Reported measurements

Experiment gives ZnAl2O4 (spinel, Fd-3m, Z = 8) a unit cell volume of 531.2 Å³.
Experiment gives PaO2 (fluorite structure, Fm-3m, Z = 4) a unit cell volume of 168.2 Å³.
Experiments find that C6H3Cl2 (C2/c, 88 atoms per cell, 296 K, diffraction) has a unit cell volume of 1188 Å³.
Experiment gives AlAu4 (P213, Z = 4, diffraction) a unit cell volume of 328.8 Å³.
Experiments find that Zn3P2 (Zn3P2 type, P42/nmc, 40 atoms per cell) has a unit cell volume of 754.4 Å³.
Experiment gives AgI (sphalerite, F-43m, Z = 4) a unit cell volume of 274.9 Å³.
Experiments find that VS2 (P-3m1, Z = 1, powder, 5 K, synchrotron X-ray diffraction) has a unit cell volume of 51.6 Å³.
Experiment gives CsCeS2 (α-NaFeO2 type, R-3m, hexagonal axes, 12 atoms per cell, X-ray diffraction) a unit cell volume of 377.4 Å³.
Experiments find that BaSn2S5 (Pccn, Z = 4, 293 K, diffraction) has a unit cell volume of 806.6 Å³.
Experiment gives PdSc (CsCl type, Pm-3m, 2 atoms per cell) a unit cell volume of 35.38 Å³.
Experiment gives EuGa2Al2 (tetragonal ordered BaAl4-type, Al on 4d and Ga on 4e, I4/mmm, 10 atoms per cell, 90 K, single crystal X-ray diffraction) a unit cell volume of 204.8 Å³.
Experiment gives K2CdH4C4Se4N4O2 (C2/c, 84 atoms per cell, 170 K, diffraction) a unit cell volume of 1575 Å³.